First-principles data

| crystal | symmetry | system | functional | remark | result | observed |
|---|---|---|---|---|---|---|
| ZnAl2 | P-3m1 | - | r2SCAN meta-GGA | - | calculated energy band gap 0.0 eV | - |
| TlBiTe2 | R-3m | - | r2SCAN meta-GGA | - | calculated minimum direct band gap 0.660 eV | - |
| Rb2LiScSb2 | Ibam | - | r2SCAN meta-GGA | - | formation energy from the elements -0.9 eV per atom | - |
| LiEu2SbO6 | R3 | - | the free ion's multiplets | - | μ_eff (free f ion, 300 K) 3.1 Bohr magnetons | - |
| WMoS2Se2 | Cm | freestanding sheet, 1 layer | PBE+D3(BJ) | - | cleavage energy Ecl 0.6 J m-2 | - |
| SrPbZr2O6 | P4/mmm | - | r2SCAN meta-GGA | - | V/N 14 Å³/atom | - |
| HgPb2P2 | P-3m1 | - | r2SCAN meta-GGA | - | net magnetic moment μ 0.0 μ_B/atom | - |
| LiC | Immm | under -1.5% of biaxial strain in the (100) plane | HSE06@PBE | - | calculated largest spacing between adjacent energy levels near the Fermi level 4.706 eV; calculated HOMO-LUMO gap 4.706 eV | - |
| C15 HfNi2 | - | - | r2SCAN meta-GGA | - | elastic shear modulus 94.9 GPa; Young modulus 245 GPa | - |
| Ir | - | - | MACE-MPA-0 (machine-learned potential) | - | speed of sound (longitudinal, polycrystalline) 5.808 km s⁻¹; transverse acoustic velocity vT in polycrystalline form 3.199 km s⁻¹; elastic Debye temperature θD 436.9 K | longitudinal speed of sound = 5380 m/s (fcc, 293 K), transverse speed of sound = 3042 m/s (polycrystal, 293 K), Debye temperature = 420 K (calorimetric, fit of specific heat) |
| RuNiSi2 | P4/mmm | - | AM05 | - | V/N 12 Å³/atom | - |
| TiWC | P3m1 | - | DFT (PBEsol) | - | elastic tensor component C13 134.2 GPa; elastic tensor component C33 485.4 GPa; elastic tensor component C44 103.2 GPa; orientationally averaged unscreened plasma frequency 1.719 eV; ωp (basal plane) 1.605 eV; unscreened plasma frequency along c 1.928 eV | - |
| K2HgTiO4 | Amm2 | - | r2SCAN meta-GGA | - | formation energy from the elements -2.0 eV per atom | - |
| Ac2IrHg | R3m | - | r2SCAN meta-GGA | - | formation energy from the elements -0.5 eV per atom | - |
| PoI4 | C2/c | - | r²SCAN+rVV10 | - | D_calc 5.55 g/cm^3; E_compound − E_competing phases -95 meV/atom; cohesive energy of the solid 1.88 eV per atom | - |
| Na2InPb | P4/mmm | - | r²SCAN+rVV10 | - | solar absorptance of a flat surface 21 %; negative of the ratio of the real to the imaginary part of the permittivity at 633 nm 4.34; R(633 nm) 68 %; visible light transmission (VLT) at 10 nm film thickness 56 %; difference in %R between polarizations (λ = 633 nm) 79 points | - |
| Ni4PtAu | P4/mmm | - | r2SCAN meta-GGA | the magnetic order is undecided | net magnetic moment μ 0.6 μ_B/atom | - |
| Zn2STe | P3m1 | - | DFT (PBE) | - | V/N 25 Å³/atom | - |
| Nb2WCN2 | P-6m2 | - | DFT (PBEsol) | - | incompressibility 339 GPa | - |
| CdZnSeTe | P3m1 | +0.8% uniaxial strain along [11-20] | HSE06@PBE | - | calculated minimum direct band gap 1.534 eV | - |
| AlB2-type ScB2 | - | +0.75% shear strain between [11-20] and [1-100] | DFT (PBEsol) | - | density of states within about 0.2 eV of the Fermi energy 0.307 states/eV per atom; average Fermi velocity 6.068 10⁵ m/s; orientationally averaged unscreened plasma frequency 5.701 eV; ⟨ρλ⟩ (orientational average) 9.531 10⁻¹⁶ Ω m²; strain energy per atom 0.396 meV/atom; τ_shear 1.742 GPa | - |
| AlN | - | +1% biaxial strain in the (0001) plane | r²SCAN+rVV10 | - | effective mass of electrons 0.30 m₀ | - |
| CoGaO3 | R-3 | - | r²SCAN+U | - | net magnetic moment μ 0.0 μ_B/atom | - |
| Lu3Ta13Rh4 | P4/mmm | no spin | r2SCAN meta-GGA | - | V/N 18 Å³/atom | - |